Simulation summary

Crystal; Symmetry; System; Functional; Result; experiment
TaFeGe; Pnma; (100) surface, ending in Ta over Fe; r²SCAN; mean of the two principal surface stresses (tension positive) -3.9 N/m; -
C18H14O; P-1; -; r²SCAN+rVV10; "occupation n_2p per C atom 2.8; mean energy of the filled carbon 2p states measured from the valence band edge -5.20 eV; occupation n_1s per H atom 0.7; mean energy of the filled hydrogen 1s states measured from the valence band edge -6.06 eV; occupation n_2p per O atom 4.5; mean energy of the filled oxygen 2p states measured from the valence band edge -4.21 eV"; -
Ca3Ge2As4; #14; -; r²SCAN; mean atomic volume 24.6 Å³/atom; volume 24.41 Å³/atom (diffraction)
NaCuC2; #123; -; DFT-LDA; m_h* (harmonic average over directions) 1.631 m_0; -
perovskite NdRhO3; Pnma; at 600 K; r²SCAN; "median mean free path (MFP) of heat-conducting phonons 12 nm; median velocity of the phonons responsible for heat conduction 2.8 km/s; median lifetime of the phonons responsible for heat conduction 4.4 ps"; -
Mg3Cd2HgTe6; #156; -; r²SCAN0; calculated E_g 2.20 eV; -
Hf4AuC2Bi; P-6m2; -; r²SCAN; "400–700 nm absorption cross section per volume of a sphere in water in the small-particle limit 19 μm²/μm³; 700–1350 nm absorption cross section per volume of a sphere in water in the small-particle limit 5.5 μm²/μm³"; -
Fr2CuInCl6; #225; -; r²SCAN+rVV10; "ΔE_hull 22 meV per atom; D_calc 5.22 g cm⁻³; SOC-corrected formation energy -1.680 eV atom⁻¹"; -